compound & space group & case & measured & functional & remark & result \\
\hline
Mn2 Ti1 W1 & P4/mmm & - & - & r²SCAN & - & energy of formation -0.05 eV per atom \\
O7 Si2 Y2 & P2$_1$/m & zirconium on the yttrium site & - & r2SCAN with HSE06 band edges & further charges may be stable & unpaired electrons (charge +1) 0.00; unpaired electrons (charge 0) 1; unpaired electrons (charge -2) 1; unpaired electrons (charge -3) 0.00 \\
Nb4 Ni1 & Fmmm & - & - & r²SCAN & - & volume 16.5 Å³ per atom \\
Bi1 O6 Pb2 Ru1 & P2$_1$/c & - & - & r²SCAN & not the ground state & calculated band gap 0.32 eV \\
Co1 Cs2 O6 Rb1 & Fm$\bar{3}$m & - & - & r²SCAN & - & net moment 0.60 μB per atom \\
O6 Rb3 Ru1 Sr2 & C2/m & - & - & r²SCAN & - & distance to the next valence band of its spin 0.00 eV \\
Ga1 Ge3 Sr3 & C2/m & - & - & r²SCAN & - & nearest neighbours (Ga–Ge) 2.58 Å; nearest neighbours (Ge–Ge) 2.62 Å; nearest neighbours (Sr–Ge) 3.04 Å; nearest neighbours (Sr–Ga) 3.28 Å \\
Sr3P6O6N8 & P-3 & Sr 3d5/2 core level & - & HSE & - & binding energy from the valence band top 131.15 eV \\
Au1 Cu4 Zn1 & P6/mmm & - & - & r²SCAN & - & unscreened plasma energy of free electrons 8.09 eV; lowest plasmon 12.71 eV; plasmonic quality −ε1/ε2 at 633 nm 1.8; sunlight absorbed by an opaque piece 21 %; daylight through a 10 nm film 43 %; width of hyperbolic range 0.00 eV \\
amorphous Be2La2O5 on GaN & - & - & - & r2SCAN with hybrid band edges & a learned potential made the glass; this method failed a lab check: barrier for electrons & electron barrier 1.86 eV \\
NaScSi2O6 & C2/c & - & - & r²SCAN & - & highest phonon frequency 1150 cm-1; highest longitudinal phonon frequency at gamma 1150 cm-1; mean phonon frequency 470 cm-1; Debye temperature of the mean phonon frequency 902 K; widest phonon gap 125 cm-1; zero point energy 87.4 meV/atom \\
purple plague (AuAl$_2$) & - & biaxially strained by -1% in the (111) plane & unstrained AuAl2 (Fm-3m): volume 18.00 Å³/atom (diffraction) & GGA-PBEsol & - & volume 17.9 Å³ per atom \\
C$_{18}$H$_4$Cl$_4$N$_4$S$_4$ & P$\bar{1}$ & - & - & r2SCAN+rVV10 & - & energy of formation 0.09 eV per atom \\
Ca2 O3 Sc1 & Immm & - & - & r²SCAN & - & colour CIELAB (L*) 65; colour CIELAB (a*) 20; colour CIELAB (b*) 71; colour CIELAB (C*) 74 \\
Cl6 Na1 Os1 Rb1 & C2 & - & - & r2SCAN+rVV10 shifted to the HSE06 gap & - & calculated onset above band gap 0.01 eV; onset of direct absorption at 10 per μm 2.84 eV; direct absorption at 589 nm 0.033 per μm; efficiency of an ideal solar cell 0.5 μm thick by direct absorption 10.3 % \\
CuAu-ordered InGaP$_2$ & - & cerium on the indium site & - & r2SCAN with HSE06 band edges & further charges may be stable & unpaired electrons (charge +1) 0.00; unpaired electrons (charge 0) 1 \\
Ba2 Ca1 O6 U1 & C2/m & vanadium on the uranium site & - & r2SCAN with HSE06 band edges & - & emission width at 300 K (electron capture at charge 0) 0.62 eV \\
amorphous Al60Y40 oxide & - & - & - & r2SCAN+rVV10 & a learned potential made the glass & harmonic heat capacity (100 K) 0.208 J/(g K); harmonic heat capacity (150 K) 0.334 J/(g K); harmonic heat capacity (200 K) 0.438 J/(g K); harmonic heat capacity (250 K) 0.519 J/(g K); harmonic heat capacity (300 K) 0.580 J/(g K); harmonic heat capacity (400 K) 0.663 J/(g K) \\
MgZnGe2As3P & P1 & light: sun, lifetime: 1, gap: HSE06, bands: semilocal & - & HSE06, with r2SCAN's spin-orbit correction & - & calculated band gap in the cell 1.42 eV \\
I1 La5 Pb3 & P6$_3$/mcm & - & - & r²SCAN & - & magnetisation 0.077 T; spin polarisation at Fermi level 93 % \\
Cl6 Co1 Mo1 Rb1 & C2 & - & - & r2SCAN+U+rVV10 & - & site moments (Co) 2.67 μB; site moments (Mo) -2.15 μB \\
Au2 Ni1 Rh1 & P4mm & - & - & r²SCAN & - & site moments (Ni) 0.95 μB; site moments (Rh) 0.92 μB \\
Cu3 F4 O1 & C2/c & temperature: 300 & - & Boltzmann equation in the hybrid HSE06 & without scattering by spins & mean lattice thermal conductivity at 300 K by the Boltzmann equation in HSE06 4.57 W/(m K); lattice thermal conductivity in its worst direction at 300 K by the Boltzmann equation in HSE06 1.89 W/(m K); ratio of the best direction's lattice thermal conductivity to the worst's at 300 K by the Boltzmann equation in HSE06 4.08 \\
Ag1 Al1 P2 S6 & C2 & - & - & r2SCAN+rVV10 & - & mean phonon frequency (Ag) 57 cm-1; mean phonon frequency (Al) 253 cm-1; mean phonon frequency (P) 409 cm-1; mean phonon frequency (S) 254 cm-1 \\
Cu2Ga2SeS3 & C2 & - & - & r2SCAN with spin–orbit coupling & The undoped crystal's own electrons and holes change the coefficient by 10 μV/K or more up to 10¹⁸ per cm³ at 900 K, and the second set's often at heavier doping and lower temperature too. Those values hang on the gap, and on giving electrons and holes the same relaxation time. r2SCAN usually makes a gap too narrow. HSE06 gives these bands a gap of 1.93 eV & undoped carriers of each sign (600 K) 7e+14 per cm³; undoped carriers of each sign (900 K) 5.2e+16 per cm³ \\
F6 O4 S1 Te2 & P2$_1$2$_1$2$_1$ & - & - & r²SCAN & - & elastic constant (C11) 17.3 GPa; elastic constant (C12) 7.1 GPa; elastic constant (C13) 8.1 GPa; elastic constant (C22) 26.7 GPa; elastic constant (C23) 15.4 GPa; elastic constant (C33) 24.1 GPa \\
Au2 Cs3 I1 & Immm & - & - & GGA-PBEsol & - & volume 48.9 Å³ per atom \\
MnCu3Au2 & Fddd & - & - & r²SCAN & - & nearest neighbours (Cu–Cu) 2.59 Å; nearest neighbours (Cu–Au) 2.68 Å; nearest neighbours (Mn–Cu) 2.68 Å \\
K5La4Si4O16F & I-4 & - & - & r²SCAN & - & shear modulus 40.1 GPa; Young's modulus 105 GPa; Poisson ratio 0.31; density 4.36 g/cm³; hydrostatic bulk modulus 91.9 GPa; universal anisotropy index 0.29 \\
Ag2 F4 O2 W1 & Pbcn & - & - & HSE & - & calculated band gap 4.27 eV \\
Al1 Ni7 P2 Sb2 & I4/mmm & 121Sb nuclear gamma resonance (NGR) spectrum & - & r²SCAN & - & isomer shift against InSb (Sb) -0.66 mm/s; quadrupole coupling (Sb) -2.21 mm/s; field gradient Vzz (Sb) 5.03 ×10²¹ V/m²; field gradient's asymmetry (Sb) 0.00 \\
Y3Ru2Ga3 & Cmcm & - & - & r²SCAN & - & reflectance (450 nm) 47 %; reflectance (550 nm) 52 %; reflectance (633 nm) 57 %; reflectance (650 nm) 57 % \\